| Element | First ionization energy (eV) |
|---|---|
| lithium | 5.39 |
| beryllium | 9.32 |